Formula	Space group	Functional	Result	measured
magnesium germanium nitride	#166	PBE0@PBE	calculated min. direct gap 4.891 eV	MgGeN2 (Pna21): band gap 4.28 eV (film, optical transmittance)
CuPd3	Pm-3m	LAK	density of states within about 0.4 eV of the Fermi energy 0.809 states/eV per atom	-
PaBO4	#141	r²SCAN	total magnetic moment per atom 0.00 μB/atom	-
LaYCu2O4	P2/m	MACE-MPA-0 (machine-learned potential)	elastic-constant Debye temperature TD 343.9 K	-